intermetallic CaAl6 (P42/mnm), pH: 7; a Pourbaix diagram (r2SCAN, with tabulated energies of ions and oxides); driving force to decompose in water at pH 7 and 1.23 V 8.06 eV per atom; share of its atoms other than O and H that dissolve or leave as gas at pH 7 and 1.23 V 14 %
half-Heusler MgPtSb (F-43m), pH: 7; a Pourbaix diagram (r2SCAN, with tabulated energies of ions and oxides); driving force to decompose in water at pH 7 and 1.23 V 3.34 eV per atom; share of its atoms other than O and H that dissolve or leave as gas at pH 7 and 1.23 V 17 %; volume of the solids with oxygen that it turns into at pH 7 and 1.23 V, over its own 1.3
manganese tungsten fluoride MnWF6 (R-3), pH: 7; a Pourbaix diagram (r2SCAN+U, with tabulated energies of ions and oxides); driving force to decompose in water at pH 7 and 1.23 V 0.85 eV per atom; share of its atoms other than O and H that dissolve or leave as gas at pH 7 and 1.23 V 88 %; volume of the solids with oxygen that it turns into at pH 7 and 1.23 V, over its own 0.2
aluminum chromium oxide Al3CrO6 (R3), pH: 7; a Pourbaix diagram (r2SCAN+U, with tabulated energies of ions and oxides); driving force to decompose in water at pH 7 and 1.23 V 0.11 eV per atom; share of its atoms other than O and H that dissolve or leave as gas at pH 7 and 1.23 V 25 %
intermetallic Sc4Pt3 (P4/mmm), pH: 7; a Pourbaix diagram (r2SCAN, with tabulated energies of ions and oxides); driving force to decompose in water at pH 7 and 1.23 V 4.81 eV per atom; share of its atoms other than O and H that dissolve or leave as gas at pH 7 and 1.23 V 0.0 %; volume of the solids with oxygen that it turns into at pH 7 and 1.23 V, over its own 1.5